First-principles data

formula & space group & system & functional & remark & result & observed \\
\hline
CaBi4O9 & P2/c & - & r2SCAN & - & Ca root mean square displacement (1D RMSD) at 0 K 0.049 Å; Bi root mean square displacement (1D RMSD) at 0 K 0.030 Å; O root mean square displacement (1D RMSD) at 0 K 0.062 Å & - \\
Pd2TbSi2 & I4/mmm & - & r2SCAN & - & EFG tensor eigenvalue V_zz for Pd 1.12 ×10²¹ V/m²; quadrupole asymmetry parameter for palladium 0.00; magnitude of the Pd quadrupole coupling constant 17.9 MHz; highest ν_NQR(Pd) 5.38 MHz; EFG tensor eigenvalue V_zz for Si 0.73 ×10²¹ V/m²; quadrupole asymmetry parameter for silicon 0.00 & - \\
β-Sr2GeN2 & - & - & r2SCAN, quasi-harmonic to first order & - & r²SCAN orientation-averaged coefficient of linear thermal expansion at room temperature 13.1 ×10⁻⁶ K⁻¹; r²SCAN mean coefficient of linear thermal expansion (CLTE) between 300 and 1000 K 13.97 ×10⁻⁶ K⁻¹; average Grüneisen parameter at room temperature (r2SCAN) 1.34; constant-volume thermal pressure coefficient at room temperature from the r2SCAN functional 2.55 MPa/K & - \\
In3Ag2RhY3 & P-62m & - & r2SCAN & - & volume per atom 22 Å³/atom & - \\
Cd(0001) deposited on W-terminated W2B(001) (CuAl2 type) & - & - & r2SCAN+rVV10 & - & ideal work of separation (W_sep) 2.77 J/m^2; wetting angle 0 °; metal–substrate distance 2.37 Å & - \\
ZnH2C4O4 & C2/c & - & r2SCAN & - & average second-order on-site IFC of Zn atoms 185 N/m; average second-order on-site IFC of H atoms 232 N/m; average second-order on-site IFC of C atoms 837 N/m; average second-order on-site IFC of O atoms 429 N/m & - \\
K5AgBr6 & C2/m & - & r2SCAN + spin-orbit coupling & - & E_g (r2SCAN+SOC) 3.59 eV & - \\
Ba2Mg2Ga & C2/c & neutral Ga interstitial, 40-atom cell & r2SCAN & - & density of states within about 0.4 eV of the Fermi energy 0.607 states/eV per atom & - \\
C14H24N2O16S2 & P-1 & - & r2SCAN+rVV10 shifted to the HSE06 gap & - & index of refraction at 15° to the a-axis for a wavelength of 589 nm 1.54; 589 nm refractive index along an indicatrix axis inclined at 18° to b 1.79; index of refraction at 589 nm for light polarized 30° from the c-axis 1.87 & - \\
lithium indium disulfide & P3m1 & - & SOGGA & - & volume per atom 20 Å³/atom & LiInS2 (Pna21): volume 22.43 Å³/atom (diffraction) \\
CuZn2GaTe4 & I-42m & holes & r2SCAN + spin-orbit coupling & The undoped crystal's own electrons and holes change the coefficient by 10 μV/K or more up to 10¹⁸ per cm³ at 900 K, and the second set's often at heavier doping and lower temperature too. Those values hang on the gap, and on giving electrons and holes the same relaxation time. r2SCAN usually makes a gap too narrow. HSE06 gives these bands a gap of 1.54 eV & Seebeck coefficient α for a doping density of 1e+18/cm³ at 900 K 580 μV/K; Seebeck coefficient α for a doping density of 1e+19/cm³ at 900 K 412 μV/K; Seebeck coefficient α for a doping density of 1e+20/cm³ at 900 K 226 μV/K; Seebeck coefficient α for a doping density of 1e+21/cm³ at 900 K 93 μV/K & - \\
Ba2TeSe & R-3m & electrons & HSE06 + spin-orbit coupling & - & Seebeck coefficient α for a doping density of 1e+18/cm³ at room temperature -489 μV/K; Seebeck coefficient α for a doping density of 1e+19/cm³ at room temperature -294 μV/K; Seebeck coefficient α for a doping density of 1e+20/cm³ at room temperature -121 μV/K; Seebeck coefficient α for a doping density of 1e+21/cm³ at room temperature -30 μV/K & - \\
monoclinic NbSe3(001) deposited on orthorhombic Al2TiO5(010) & - & - & r2SCAN+rVV10 & - & shortest interatomic distance across the interface 2.33 Å; dipole-induced potential shift at the interface -0.267 eV & - \\
Ag4SrSi2 & Cmmm & - & r2SCAN & - & d_NN(Si–Si) 2.37 Å; distance between the nearest silver and silicon atoms 2.58 Å; distance between the nearest strontium and silicon atoms 3.34 Å & - \\
CuAu5 & P4/mmm & - & r2SCAN & - & intrinsic resistivity at 300 K 3 μΩ·cm & - \\
AlIr3Y2 & R-3m & (10-11) slab, terminated by half a layer of Y, with Ir beneath & r2SCAN & - & vacuum work function 3.7 eV & - \\
Cd2BaSb2 & P-3m1 & - & r2SCAN+rVV10 shifted to the HSE06 gap & - & refractive index at 589 nm (E ⊥ c) 4.63; refractive index for 589 nm light polarised parallel to the c-axis 5.08 & - \\
LaAuSbBi & Pmm2 & -1% uniaxial strain along [001] & PET-OMAD-S (machine-learned potential) & - & strain energy 0.385 meV per atom; stress along the uniaxial loading direction (positive for tension) -0.482 GPa & - \\
Al2LaBaGe2 & P-3m1 & - & r2SCAN & - & real dielectric function ε_1(633 nm) 9.5; imaginary permittivity ε″ at 633 nm 15 & - \\
Al2SSe2 & Cc & - & HSE06 & - & calculated bandgap energy 3.6 eV & - \\
Bi4Pd7Ca3 & C2/m & - & r2SCAN & - & resistivity × MFP, worst axis 34.7 ×10⁻¹⁶ Ω m² & - \\
ZnMgSi2O6 & C2/c & - & r2SCAN + spin-orbit coupling & - & valence-band spin-splitting energy 0.00 meV; valence-band spin-splitting constant 0.00 eV Å; energy separation of the spin-split conduction bands 0.00 meV; linear spin-splitting coefficient of the conduction band 0.00 eV Å & - \\
ReB2-type ruthenium diboride & - & uniaxially strained by +2% along [0001] & r2SCAN & - & density of states within about 0.2 eV of the Fermi energy 0.348 states/eV per atom; stress along the uniaxial loading direction (positive for tension) 14.93 GPa & - \\
ZnZrS3O12 & R3c & - & r2SCAN shifted to the HSE06 gap & - & refractive index at 589 nm (E ⊥ c) 1.64; refractive index for 589 nm light polarised parallel to the c-axis 1.63 & - \\
Ti2Mg4O5N & P-3m1 & - & r2SCAN & - & formation energy -2.8 eV atom⁻¹ & - \\
BaAu2SiSe3S & P1 & - & r2SCAN+rVV10 & - & electron effective mass along a direction 9° from [100] 0.22 m₀; electron mass 8° off the [01−1] direction 0.29 m₀; electron mass 4° off the [1−1−1] direction 0.40 m₀ & - \\
Au3TlO6 & C2/m & - & r2SCAN+rVV10 shifted to the HSE06 gap & - & calculated absorption onset relative to the band gap 0.58 eV; direct absorption edge (α = 10 μm⁻¹) 3.22 eV; α_dir(589 nm) 0.00 per μm; theoretical maximum power conversion efficiency of a 0.5 μm thick solar cell from direct absorption 3.6 % & - \\
Hf3TiO8 & I-42m & O vacancy, site 8i at 0.21 0.21 0.16 & HSE06 & - & (2+/0) level relative to the valence band maximum 4.32 eV; (2+/0) level's depth below the conduction band minimum 0.84 eV; (0/1-) level relative to the valence band maximum 4.32 eV; (0/1-) level's depth below the conduction band minimum 0.84 eV & - \\
Mo0.75W0.25S2 on MoS2 & - & - & r2SCAN+rVV10 & - & binding energy per unit area 17.75 meV Å⁻²; d_int 3.404 Å; interface dipole (ID) 0.003 eV & - \\
Zn11PtZr & C2/m & - & r2SCAN & - & PDOS(E_F) of zirconium 4d orbitals per eV per atom of Zr 1.13; PDOS(E_F) of platinum 5d orbitals per eV per atom of Pt 0.25; PDOS(E_F) of zinc 3d orbitals per eV per atom of Zn 0.008 & - \\
Cr2AlTl2S6 & C2/m & - & HSE06 & - & calculated bandgap energy 0.0 eV & - \\
Mg2Sc6N & Fm-3m & (100) slab, Sc2Mg2-terminated, with Sc4N beneath and, on the other side, Sc4N-terminated, with Sc2Mg2 beneath & r2SCAN & - & averaged surface energy E_surf 1.24 J/m^2; mean direction-averaged surface stress (tensile positive) 0.7 N/m & - \\